Task: estimate the DFT (PBEsol) result for Ga₂NiRh₃ in P3̄m1, trigonal.
Answer: atomic volume 13.0 Å³ per atom

Task: estimate the r2SCAN+rVV10 result for SnInF₃ in Cm, monoclinic.
Answer: atomic volume 19.2 Å³ per atom

Q: What does r2SCAN+rVV10 give for Rh₃Rb₂Se₄ in Fmmm, orthorhombic?
A: The atomic volume is 25.2 Å³ per atom.

Q: What does r2SCAN meta-GGA give for Al₇MgSr₂ in P4̄m2, tetragonal?
A: The atomic volume is 22.9 Å³ per atom.

Q: What does LAK give for Al₃PAs₂ in P3m1, trigonal?
A: The atomic volume is 22.6 Å³ per atom.

Q: What does r2SCAN meta-GGA give for Pt₄CrHf in Pmmm, orthorhombic (remark: not the ground state; doubtful)?
A: The atomic volume is 15.8 Å³ per atom.

Q: What does DFT (PBEsol) give for Rh21PdPt2 in Immm?
A: The atomic volume is 13.7 Å³ per atom.

Task: estimate the r2SCAN meta-GGA result for MoCuO₄ in P1̄, triclinic.
Answer: atomic volume 12.8 Å³ per atom

Q: What does HSE06 hybrid DFT give for MnGe₄SSe₄ in R3m, rhombohedral (remark: not the ground state)?
A: The atomic volume is 22.2 Å³ per atom.

Task: estimate the PET-MAD-S 1.6 (machine-learned potential) result for ordered In₀.₄Ga₀.₆P₀.₄Sb₀.₆ in R3m, rhombohedral.
Answer: atomic volume 27.6 Å³ per atom

Experiment gives Pt2Bi2O7 (Fd-3m) a volume of 12.68 Å³/atom (diffraction).
Task: estimate the r2SCANh result for pyrochlore Pt₂Bi₂O₇.
Answer: atomic volume 12.7 Å³ per atom

Q: What does r2SCAN+U give for Co₂Rb₃F₇ in I4/mmm, tetragonal?
A: The atomic volume is 15.6 Å³ per atom.

Q: What does SevenNet-l3i5 (machine-learned potential) give for MgIn2HfO6 in R3 (-1.5% uniaxial strain along [11-20])?
A: The atomic volume is 12.4 Å³ per atom.

Task: estimate the rVV10 result for Cd2STe in R-3m (at 2 GPa).
Answer: atomic volume 24.3 Å³ per atom

Task: estimate the PET-OMAD-S (machine-learned potential) result for Au₃Pd₂La₂ in C2/m, monoclinic.
Answer: atomic volume 21.1 Å³ per atom

Task: estimate the r2SCAN meta-GGA result for Pt₅Pd₅Co₂ in C2/m, monoclinic.
Answer: atomic volume 14.6 Å³ per atom

Q: What does r2SCAN+rVV10 give for NaK₂IBr₆ in P1̄, triclinic?
A: The atomic volume is 32.5 Å³ per atom.

Task: estimate the r2SCAN meta-GGA result for Tl₂LaAcTe₃Se in C2/m, monoclinic (Cm order with 42% unlike pairs).
Answer: atomic volume 38.2 Å³ per atom

Task: estimate the PET-MAD-S 1.6 (machine-learned potential) result for Ga₃PtY₄ in Imm2, orthorhombic (at 0.5 GPa).
Answer: atomic volume 23.3 Å³ per atom

Q: What does LAK give for Rb2CaCl2I2 in I4/mmm (at 4.5 GPa)?
A: The atomic volume is 32.8 Å³ per atom.

Q: What does r2SCAN meta-GGA give for Ba₅Nb₂O₁₁ in C2/c, monoclinic?
A: The atomic volume is 16.2 Å³ per atom.

Task: estimate the r2SCAN+rVV10 result for Ba₃Si₂N₂ in P2₁/m, monoclinic.
Answer: atomic volume 25.1 Å³ per atom

Task: estimate the MACE-MPA-0+D3(BJ) (machine-learned potential) result for BiCaO₂Br in P2₁/m, monoclinic.
Answer: atomic volume 20.1 Å³ per atom

Q: What does r2SCAN+rVV10 give for PuAuTlTe₃ in Cmcm, orthorhombic?
A: The atomic volume is 30.7 Å³ per atom.